1. FeAlN2 in P-4m2: r²SCAN mean linear thermal expansion coefficient at room temperature within the full quasi-harmonic approximation (r2SCAN) 3.0 10⁻⁶/K, degree of cancellation of the positive thermal expansivity contribution by negative-γ phonon modes at room temperature (r2SCAN meta-GGA) 6 %, lattice heat conductivity over linear thermal expansivity (λ_lat/α) at room temperature with the r2SCAN functional 45.29 MW/m
2. ThNBr in P4/nmm, electrons: r2SCAN with spin–orbit coupling thermoelectric power at 900 K and a carrier density of 1e+18 cm⁻³ -596 uV/K, thermoelectric power at 900 K and a carrier density of 1e+19 cm⁻³ -398 uV/K, thermoelectric power at 900 K and a carrier density of 1e+20 cm⁻³ -208 uV/K, thermoelectric power at 900 K and a carrier density of 1e+21 cm⁻³ -60 uV/K
3. Ca5NbN5 in Cm: r²SCAN refractive index for light polarized at θ = 83° from z and φ = 0° from x 2.359, refractive index nb (E ∥ b) 2.370, refractive index for light polarized at θ = 7° from z and φ = 180° from x 2.502
4. Mg₄CdTe₅ in P3m1: r2SCAN+rVV10 conduction-band density-of-states effective mass 0.26 m0, CB effective density of states at room temperature 3.4e+18 per cm³, energy separation between the two lowest conduction bands 0.41 eV, hole effective mass mh* 1.0 m0, hole density-of-states effective mass 1.3 m0, 300 K effective density of valence-band states NV 3.9e+19 per cm³
5. HoAu₂Si₂ in I4/mmm: r²SCAN L* 75, CIELAB a* (+ red, − green) -1, CIE b* -2, C* 2
6. Zr₂Ir₃Si in R3̄m: r²SCAN imaginary part of the interband dielectric function at 3 eV 16, imaginary part of the interband dielectric function at 5 eV 10
7. VN(100) (Fm3̄m)/CdSe(100) (F4̄3m) interface: r2SCAN+rVV10 with HSE06 band edges (remark: this method failed a lab check: a barrier's change between two metals on one substrate) n-type barrier height -0.10 eV, p-type barrier height 1.49 eV
8. tetragonal yttrium oxide fluoride(001) slab, F-terminated, with Y beneath, from the bulk band edges: r²SCAN surface ionization energy 10.91 eV
9. silver(I) dicyanamide in Cmcm, +2% strain along the [001] axis, no transverse cell relaxation: GGA-PBEsol elastic strain energy 1.321 meV per atom, uniaxial stress (tension positive) 1.536 GPa
10. LaAgOTe in P4/nmm, O on Te's site: r2SCAN with HSE06 band edges zero-phonon transition energy for electron capture by the q = 0 defect 1.32 eV, reorganization energy for electron capture by the q = 0 defect 0.48 eV, peak photon energy emitted if electron capture by the 0 charge state is radiative 0.84 eV, emission FWHM at room temperature for electron capture in charge state 0 0.38 eV
11. MgNb₃Ru₄ in I4/mmm: r²SCAN ħω_ph at 50% of cumulative ρ(77 K) 14 meV
12. Cs₂AuAs in Cmcm, external pressure of 8 GPa: HSE computed energy band gap 1.04 eV
13. La₂HgC₂ in C2/c: HSE computed energy band gap 0.00 eV
14. YNbF₆ in C2/m: r²SCAN mass per unit volume 4.00 g/cm^3, energy of cohesion 5.63 eV per atom
15. LiSc₂AuO₂Te₂ in P4̄m2: revTPSS computed energy band gap 0.00 eV
16. Bi₄O₇ in Cmcm: G0W0 with spin-orbit coupling computed energy band gap 1.62 eV; vs experiment: Bi4O7 (P-1): band gap 1.89 eV (optical gap quoted from earlier work)
17. Ca₃Cd₂In in Cmmm: r²SCAN wavelength of the reflectance dip 660 nm, R at the reflectance dip 49 %
18. KHICl in Pm: r2SCAN+rVV10 hole density-of-states effective mass 6.1 m0, 300 K effective density of valence-band states NV 3.8e+20 per cm³, energy spacing of the two uppermost valence bands 0.12 eV
19. TiTa₂Te₆ in C2/m: r2SCAN+rVV10 NN Ti–Te separation 2.75 Å, NN Ta–Te separation 2.76 Å
20. KBiP₂S₆ in P2₁, temp. 300 K: r²SCAN κL 0.51 W/mK, isotopically pure lattice thermal conductivity 0.51 W/mK, κL at 100 nm grain size 0.43 W/mK, thermal diffusivity α (lattice only) 0.35 mm²/s, volumetric heat capacity at constant volume 1.43 MJ/(m³ K), Cv-weighted anharmonic phonon linewidth as % of frequency 4.4
21. Cu₂SnTe₃(010) (Imm2)/GdAlO₃(001) (Pnma) interface: r2SCAN+rVV10 (remark: this method failed a lab check: work of separation) interface separation energy 0.42 J/m2
22. LaPdSbO6 in P312, Si on Sb's site: r2SCAN with HSE06 band edges (remark: further charges may be stable) zero-phonon transition energy for electron capture by the q = 0 defect 2.31 eV, reorganization energy for electron capture by the q = 0 defect 0.42 eV, avg. phonon energy (e⁻ capture at q = 0) 59 meV, lower bound on the HR factor for electron capture at charge 0 7.0, classical NMP barrier (e⁻ capture, initial charge state 0) 2.14 eV, peak photon energy emitted if electron capture by the 0 charge state is radiative 1.89 eV
23. Pt₃InC in Pm3̄m: SevenNet-l3i5 (machine-learned potential) wavenumber of the lowest-lying optical phonon at the Brillouin zone centre (negative if imaginary) -336.3 cm^-1
24. PtFeO₂, slab cut parallel to the (112̄0) plane, ~8 Å thick, indexed on the ordered crystal's axes, outermost Fe replaced by Ni: HSE03 (remark: doubtful: the cells may be in different spin or electronic states, so their differences needn't come from the stated change) net magnetization 0.39 μ_B/atom